DFT results

When K<sub>2</sub>RuO<sub>4</sub> (space group Pnma, no. 62) is calculated with DFT (r2SCAN), the hole eff. mass (b direction) is 38 m_0. We ran r2SCAN+rVV10 on ZnIn<sub>2</sub>Te<sub>4</sub> (space group I-42m, no. 121) (remark: without LO-TO splitting) and found that its highest phonon wavenumber at q = 0 (without LO–TO splitting) is 183 1/cm. Measurements on ZnIn2Te4 (I-4) find a highest zone-centre phonon of 171 cm⁻¹ (far-infrared reflectivity). When VRh<sub>5</sub>Ga<sub>4</sub> (space group Cmmm, no. 65) is calculated with DFT (r2SCAN), the net magnetic moment μ is 0.0 μB/atom. When CaCr<sub>2</sub>(P<sub>2</sub>O<sub>7</sub>)<sub>2</sub> (space group P1, no. 1) is calculated with r2SCAN+U, the average net Bader charge per Ca atom is 1.67 e, the average net Bader charge per Cr atom is 1.99 e, the average net Bader charge per P atom is 3.89 e and the average net Bader charge per O atom is -1.52 e. We ran DFT (r2SCAN) on BaPtAuAl<sub>5</sub> (space group Imm2, no. 44) and found that its V<sub>zz</sub> at the Ba nucleus is 12.5 ×10²¹ V/m², its barium electric field gradient (EFG) asymmetry parameter is 0.22, its magnitude of the Ba quadrupole coupling constant is 71.6 MHz and its position of the highest-frequency peak in the barium NQR spectrum is 36.1 MHz. When a native Ge interstitial (Ge<sub>i</sub>) in SrGeO<sub>3</sub> (space group P-1, no. 2) is calculated with r2SCAN with HSE06 band edges (remark: further charges may be stable), the ε(4+/2+) − E<sub>v</sub> is 1.69 eV, the E<sub>c</sub> − ε(4+/2+) is 3.56 eV, the ε(2+/0) − E<sub>v</sub> is 3.50 eV and the E<sub>c</sub> − ε(2+/0) is 1.75 eV. We ran DFT (r2SCAN) on Y<sub>5</sub>Fe<sub>2</sub>B<sub>6</sub> (space group R-3m, no. 166) and found that its PDOS(E<sub>F</sub>) of yttrium 4d orbitals per eV per atom of Y is 0.42, its PDOS(E<sub>F</sub>) of iron 3d orbitals per eV per atom of Fe is 0.89 and its PDOS(E<sub>F</sub>) of boron 2p orbitals per eV per atom of B is 0.071. We ran DFT (r2SCAN) on La<sub>4</sub>ZnIn<sub>3</sub> (space group P4/mmm, no. 123) and found that its electronic density of states at the Fermi level N(E<sub>F</sub>) is 0.65 per eV per atom.